When Cu2ZnGeSeS3 [No. 8] is calculated with DFT-HSE06, the cell volume per atom is 19.6 Å^3/atom.

When BaAlSi5O2N7 [No. 1] (calculated at 300 K) is calculated with DFT-r2SCAN, the lattice component of thermal conductivity (κl) is 7.0 W m⁻¹ K⁻¹, the isotopically pure lattice thermal conductivity is 7.0 W m⁻¹ K⁻¹, the lattice thermal conductivity at a grain size of 100 nm is 5.9 W m⁻¹ K⁻¹, the thermal diffusivity due to phonons is 3.5 mm²/s, the CV per unit volume is 1.99 MJ/(m³ K) and the anharmonic linewidth/frequency (heat-capacity-weighted, %) is 0.92.

When W(110) on W2B(101) (CuAl2 structure) is calculated with r²SCAN+rVV10, the W_sep is 5.60 J m⁻², the work of adhesion (capped at twice the metal surface energy) is 5.60 J m⁻², the wetting angle θ is 64 ° and the separation between the metal and substrate slabs is 1.95 Å.

We ran DFT-r2SCAN on Ni5Rh2Ir [No. 139] and found that its G is 108 GPa, its modulus of elasticity is 281 GPa, its Poisson's ratio is 0.30, its theoretical density is 11.9 g/cm3, its incompressibility K is 231 GPa and its universal anisotropic index is 0.50.

We ran r²SCAN+rVV10 on C6H8BrNO [No. 14] and found that its C46 is 0.3 GPa.

Experiment gives Co2As2O7 (P-1) a volume of 11.81 Å³/atom (295 K, diffraction). When cobalt pyroarsenate (Co2As2O7) [No. 8] is calculated with r²SCAN+U, the cell volume per atom is 11.9 Å^3/atom.

When Cs5RbAu4I2 [No. 12] is calculated with DFT-HSE06, the calculated VBM–CBM gap is 3.27 eV.

When SnSb4Se7 [No. 164] is calculated with r²SCAN+rVV10, the electron effective mass for density of states calculations is 0.17 m₀, the conduction band effective density of states Nc at 300 K is 1.8e+18 cm^-3, the energy separation between the two lowest conduction bands is 0.14 eV, the hole effective mass is 0.30 m₀, the valence-band density-of-states effective mass is 0.28 m₀ and the effective density of states at the valence band edge at 300 K is 3.6e+18 cm^-3.

When a vacant fluorine site in SbOF3 [No. 2] (crystallographic site 2i, (x, y, z) = (0.4, 0.13, 0.27)) is calculated with r²SCAN+rVV10 with HSE06 band edges, the zero-phonon transition energy for hole capture by the q = 0 defect is 2.99 eV, the relaxation energy for hole capture in charge state 0 is 1.75 eV, the average phonon energy for hole capture in charge state 0 is 44 meV, the lower bound on the Huang–Rhys factor S for hole capture in charge state 0 is 39.8, the classical hole capture barrier from the configuration coordinate diagram (initial charge 0) is 0.22 eV and the luminescence peak if a centre of charge 0 captures a hole radiatively is 1.23 eV.

When the (100) surface of Y2CuO4 [Cmce] (ending in half a plane of CuO2 over Y) is calculated with DFT-r2SCAN, the calculated surface band gap is 0.72 eV.

We ran DFT-r2SCAN on melt-quenched amorphous Co0.69Ta0.17Sc0.14 (remark: a learned potential made the glass) and found that its density (d) is 9.583 g/cm3, its mean coordination is 12.375, its average distance between bonded atoms is 2.677 Å and its formation energy E_f is -0.011 eV atom⁻¹.

We ran DFT-r2SCAN on V6FeSi [No. 200] (remark: metallic, and in good metals electrons carry most of the heat) and found that its bulk modulus divided by modulus of rigidity is 1.88, its longitudinal speed of sound is 7.15 km/s, its sound velocity vT (shear mode) is 3.99 km/s, its Debye velocity is 4.45 km/s, its TD is 569 K and its minimum lattice thermal conductivity is 1.6 W m⁻¹ K⁻¹.

We ran optB88-vdW on a (100) film of KAuBr3 (around 11 Å in thickness, indices relative to the ordered structure's axes, outermost Br exchanged for Cl) and found that its ionization potential (IP) is 5.50 eV.

We ran r²SCAN+rVV10 on MgO(100) grown on tetragonal GeO2(100) and found that its W_sep is 0.84 J m⁻², its shortest nearest-neighbor distance across the interface is 1.97 Å and its interface dipole is -3.08 eV.

We ran DFT-r2SCAN on lead(II) arsenate (Pb3(AsO4)2) [No. 166] and found that its zz component of the As electric-field-gradient tensor in its principal axis system is -0.035 ×10²¹ V/m², its (Vxx − Vyy)/Vzz at the As site is 0.00, its As NQCC (absolute value) is 0.265 MHz and its highest nuclear quadrupole resonance frequency of arsenic is 0.133 MHz.

Measurements on Nb3Si (A15, Pm-3n) find a Debye temperature of 310 K. We ran DFT-r2SCAN on Nb3Si [No. 82] (remark: metallic, and in good metals electrons carry most of the heat) and found that its bulk modulus divided by modulus of rigidity is 2.75, its longitudinal speed of sound is 6.07 km/s, its sound velocity vT (shear mode) is 3.01 km/s, its Debye velocity is 3.37 km/s, its TD is 390 K and its minimum lattice thermal conductivity is 1.0 W m⁻¹ K⁻¹.